First-principles data

formula & symmetry & system & method & remark & result & experiment \\
\hline
YZr2Ni9 & P4/mmm & neutral Y vacancy, 48-atom cell, from the pure elements & MACE-MPA-0 (machine-learned potential) & - & defect formation enthalpy ΔH$_f$ 2.93 eV & - \\
Tl2Se2O5 & P1 & - & DFT (r2SCAN) & - & r2SCAN-calculated gap in the absence of spin-orbit effects 3.53 eV & - \\
β-sodium gallate & - & Ga$_{\mathrm{i}}$ defect, in the growth that favours it most & r²SCAN with HSE06 band edges & further charges may be stable & energy of formation for net charge +1 with the electron chemical potential at the VBM -0.42 eV & - \\
MoRu$_6$Ga$_5$ & Immm, #71 & - & DFT (r2SCAN) & - & plasma energy 3.64 eV; √⟨v_F²⟩ 4.98 ×10⁵ m/s; bulk resistivity × electron mean free path 19.5 ×10⁻¹⁶ Ω m²; minimum plasma frequency 2.73 eV; largest intraband plasma frequency 4.33 eV; ρλ product along the best axis 13.6 ×10⁻¹⁶ Ω m² & - \\
Ca2PtN2 & I4/mmm & - & hybrid DFT (HSE06) & - & calculated bandgap energy 1.01 eV & - \\
tetragonal BaTiO$_3$(100) covered by cubic BaSnO$_3$(100) & - & - & r²SCAN+rVV10 & - & work per unit area to separate the interface into two free surfaces 2.77 J/m^2; shortest nearest-neighbor distance across the interface 1.98 angstrom; interface dipole potential step ΔV -3.12 eV & - \\
MgCr$_7$(SO$_4$)$_{12}$ & P1, #1 & - & r²SCAN+U & - & g(E$_F$) 0.22 per eV per atom & - \\
YIrGa$_4$ & Cmcm, #63 & - & DFT (r2SCAN) & - & perceptual lightness L* 81; color coordinate a* -1; color parameter b* 3; CIELAB chroma C* 3 & - \\
Ag$_2$SbInTe$_4$ & C2, #5 & - & DFT (r2SCAN) & doubtful & harmonic mean of the directional hole effective masses 0.661 m_e & - \\
pyrite-type PtSb2 & Pa-3 & - & WC & - & average volume per atom 23.1 Å³ per atom & volume 22.28 Å³/atom (diffraction) \\
tetragonal HfO$_2$(001) covered by chalcopyrite MgGeP$_2$(001) & - & - & r²SCAN+rVV10 & - & work per unit area to separate the interface into two free surfaces 1.50 J/m^2; shortest nearest-neighbor distance across the interface 1.86 angstrom; interface dipole potential step ΔV -0.28 eV & - \\
SnCo$_3$Ge$_2$ & P6/mmm, #191 & - & hybrid DFT (HSE06) & - & lowest zone-center optical phonon frequency (negative if imaginary) 102.9 cm⁻¹ & - \\
Fm-3m Au(111) on P4/mmm TaRu(111), fit 2 & - & - & r²SCAN+rVV10 & - & work per unit area to separate the interface into two free surfaces 3.59 J/m^2; shortest nearest-neighbor distance across the interface 2.61 angstrom; V$_{CPD}$ 0.665 eV & - \\
RbAg$_4$Cl$_7$ & Immm, #71 & - & r²SCAN+rVV10 & - & g(E$_F$) 0.38 per eV per atom & - \\
Zr$_3$InC$_2$ MAX phase & - & - & DFT (r2SCAN) & - & formation enthalpy -0.92 eV/atom & - \\
F-43m TiPtSn(110) on Pm-3m LaAlO3(110) & - & - & r²SCAN+rVV10 & - & work per unit area to separate the interface into two free surfaces 1.85 J/m^2; shortest nearest-neighbor distance across the interface 1.84 angstrom; interface dipole potential step ΔV 0.83 eV & - \\